First-principles data

C22H16O [P-1, triclinic]
functional: r2SCAN+rVV10
V/N: 9.2 A^3/atom

LaNi2P2 [I4/mmm]
functional: DFT (r2SCAN)
V/N: 16.0 A^3/atom
measured: volume 15.47 Å³/atom (diffraction)

WTiS2Se2 [P3m1]
functional: r2SCAN+rVV10
V/N: 20.0 A^3/atom

Pt9Zn2Sb [P4/mmm]
functional: DFT (r2SCAN)
V/N: 15.4 A^3/atom

Al5N2P3 [R3m], -0.8% uniaxial strain along [11-20]
functional: hybrid DFT (HSE06)
V/N: 16.0 A^3/atom

CaFe2O4-type NaMn2O4
functional: DFT (r2SCAN)
V/N: 10.0 A^3/atom

Bi3InS6 [R3m, rhombohedral], under 1.5 GPa pressure
functional: MACE-MPA-0+D3(BJ) (machine-learned potential)
V/N: 24.0 A^3/atom

NbAsSe5 [P21/m, monoclinic]
functional: rVV10
V/N: 23.8 A^3/atom